DFT results

Formula; Space group; Method; Volume [Å³/atom]; measured
hexagonal NiSe; P63/mmc; PET-OMat-S (machine-learned potential); 15.4; volume = 15.51 Å³/atom (diffraction)
Hf2TcIr; P4/mmm, tetragonal; r²SCAN; 17.2; -